Simulation summary

HSE06+D3 gives K4H3Cl in Pm-3m a computed E_g of 4.4 eV.

PBEsol gives Al4RhLaSi2 in P4/mmm a square-wire resistivity ρ (w = 8 nm, T = 300 K) of 47.9 uOhm cm.

an optimally tuned hybrid (PBE-based) predicts that lanthanum nitride in R3m has a tuned short-range exact-exchange mixing parameter of 10.8 % and a spread of the Wannier function used for tuning of 2.70 Å².

r²SCAN gives Tl2La in Imma a theoretical density of 10.17 g/cm³, a formation energy with respect to competing phases of 69 meV atom⁻¹, an atomization energy per atom of 3.14 eV atom⁻¹ and a total DOS at the Fermi energy of 0.50 per eV per atom.

When unstrained Ti2CN (alloy, Fm-3m) is measured, the Poisson's ratio is 0.17 (sound velocity). PBEsol gives Ti2CN in P4/mmm (on the lattice of Zr2CN) a stiffness matrix element C13 of 51.93 GPa, a stiffness matrix element C33 of 137.2 GPa, a stiffness matrix element C44 of 144.2 GPa, a ν_VRH of 0.095, a polycrystalline longitudinal sound velocity of 6.969 km s⁻¹ and a transverse wave speed c_T in a polycrystalline solid of 4.661 km s⁻¹.

r²SCAN gives Y4AsS3 in I4/mmm a theoretical density of 4.96 g/cm³, a formation energy with respect to competing phases of -1 meV atom⁻¹ and a total DOS at the Fermi energy of 0.40 per eV per atom.

r²SCAN gives CoTlO2 in Pna21 a largest local spin magnetic moment μ_spin of 2.630 μ_B.

r²SCAN predicts that Sr2FeRuO6 in I4/mmm has a maximum magnetic moment on an individual atom of 3.74 μ_B, a μ_0M of 0.00 T and an energy by which FM order is favored over the best competing order of -106 meV per magnetic atom.

LDA predicts that epsilon-HfH2 in I4/mmm (-0.8% biaxial strain in the (001) plane) has a ρ_0λ within the basal plane of 18.70 10⁻¹⁶ Ω m², a (ρλ)_c of 17.16 10⁻¹⁶ Ω m², a ΔE vs. the undeformed cell of 0.795 meV atom⁻¹ and an average in-plane normal stress (+ tensile, − compressive) of -1.706 GPa.

evGW0 from r2SCAN predicts that InKI2Br2 in Cc has a minimum vertical QP gap in eigenvalue-only self-consistent GW with fixed W (evGW0) of 5.28 eV.

PBE+D3(BJ) predicts that γ-GaSe in R3m has a lowest q = 0 optical phonon frequency ν_opt (minus sign if imaginary) of 55.18 1/cm.

PBEsol gives ZrHfCo4Ge4 in Cmmm a formation energy of -0.5 eV atom⁻¹.

When Mg3Sb2 (P-3m1) is measured, the thermal conductivity is 1.4 W/(m K) (300 K, lattice part, p-type, approximate). When unstrained Mg3Sb2 (P-3m1) is measured, the thermal conductivity is 1.55 W/(m K) (single crystal, in the basal plane, steady state below 300 K) and the thermal conductivity is 1.4 W/(m K) (300 K). PBEsol gives anti-La2O3-type Mg3Sb2 (-1.5% biaxial strain in the (0001) plane) a lowest q = 0 optical phonon frequency ν_opt (minus sign if imaginary) of 77.79 1/cm, an isotropic average of the lattice thermal conductivity tensor at 300 K of 1.492 W/m·K, a lattice thermal conductivity perpendicular to the c axis at 300 K of 1.588 W/m·K, a lattice thermal conductivity parallel to c (300 K) of 1.298 W/m·K and a mean phonon thermal conductivity κ_ph at 300 K, excluding phonon-isotope scattering of 1.496 W/m·K.

PBEsol gives B2AsSb in R3m (-1.5% uniaxial strain along [0001]) a computed E_g of 0.6 eV.

PBE gives yttrium nickel borocarbide in I4/mmm a density of states within about 0.2 eV of the Fermi energy of 0.493 states/eV per atom.

As measured, BiOI (P4/nmm) has a smallest direct gap of 1.94 eV (298 K, optical absorption). r2SCAN+D4 predicts that tetragonal BiOI in P4/nmm has a computed lowest direct bandgap of 2.22 eV.

LDA predicts that D022 titanium trialuminide has a lowest q = 0 optical phonon frequency ν_opt (minus sign if imaginary) of 202.8 1/cm.

PET-MAD-S 1.6 (machine-learned potential) gives TaW2N3 in P-6m2 a shear modulus (VRH average) of 123.5 GPa, a Young's modulus E in the Hill approximation of 326.3 GPa, a stiffness matrix element C11 of 496.6 GPa, a stiffness matrix element C12 of 184.1 GPa, a stiffness matrix element C13 of 201.7 GPa and a stiffness matrix element C33 of 583.5 GPa.

HSE06 predicts that LiKP2S6 in P1 has a computed E_g of 3.6 eV.

PET-MAD-S 1.6+D3(BJ) (machine-learned potential) gives an ultrathin sheet of GaInS2 in P63mc (3 layers) an energy of cleavage of 0.3 J m-2.

PBE predicts that ZnAuCa in Pnma has a theoretical density of 7.69 g/cm³, a formation energy with respect to competing phases of -38 meV atom⁻¹, an atomization energy per atom of 2.65 eV atom⁻¹ and a total DOS at the Fermi energy of 0.54 per eV per atom.

In experiments on CoSi2 (Fm-3m), the resistivity is 15 μΩ cm (single crystal, 298 K, high residual resistivity from defects). PBEsol gives fluorite-type cobalt disilicide in Fm-3m an intrinsic resistivity at 300 K of 9 uOhm cm.

MACE-MPA-0 (machine-learned potential) predicts that ZrBa2Si2O8 in P4bm has a stiffness matrix element C11 of 180.8 GPa, a stiffness matrix element C12 of 74.11 GPa, a stiffness matrix element C13 of 49.84 GPa, a stiffness matrix element C33 of 87.12 GPa and a stiffness matrix element C44 of -24.27 GPa.

In experiments on BP (F-43m), the electron mobility is 120 cm²/(V s) (300 K, drift mobility, purest material) and the hole mobility is 70 cm²/(V s) (300 K). PBEsol on HSE06 bands+SOC gives zinc-blende boron phosphide in F-43m a mean mobility of electrons over crystal directions at 300 K of 1383 cm²/(V s), a μ_e along the stress axis at 300 K of 1383 cm²/(V s), a mean transverse electron mobility (⊥ to the loading axis, 300 K) of 1383 cm²/(V s), a hole mobility μ_h at 300 K (averaged over directions) of 1025 cm²/(V s), a μ_p (∥ stress, 300 K) of 1025 cm²/(V s) and an average μ_h normal to the stress axis at 300 K of 1025 cm²/(V s).

r²SCAN gives CoNaSe2 in P-3m1 a cell volume per atom of 19 Å³ per atom.

HSE (33% exact exchange) defect energies in mass action gives GaP, doped with 10^19 cm⁻³ Be, grown at 1000 °C with anion share 0.5 (remark: in holes, at the solubility limit) a doping limit in cm⁻³ (log10) of 19.35.

PBE+D3(BJ) gives 1T-SnSSe (+3.6% uniaxial strain along [11-20]) (remark: doubtful) a low-frequency dielectric constant of 20.

r2SCAN+rVV10 gives delafossite TaAgN2 in R-3m a frequency of the lowest Γ-point optical mode of 55 1/cm and a frequency of the highest optical mode at the Γ point (LO–TO splitting included) of 756 1/cm.

r²SCAN gives AlSc in P4/mmm a maximum magnetic moment on an individual atom of 0.25 μ_B, a μ_0M of 0.00 T, an absolute value of the spin polarization at E_F of 0.0 % and an energy by which FM order is favored over the best competing order of -6 meV per magnetic atom.

r2SCAN+D4 gives Li6NCl3 in R-3 a theoretical density of 1.75 g/cm³ and a formation energy with respect to competing phases of 33 meV atom⁻¹.

r²SCAN predicts that RuCoSb4 in C2/m has a formation energy of -0.2 eV atom⁻¹.

Experiment gives PbSe (Fm-3m) a formation enthalpy of -25.1 kcal/mol (298 K, hot-zone calorimetry). r²SCAN predicts that rock-salt PbSe in Fm-3m has a formation energy of -0.7 eV atom⁻¹.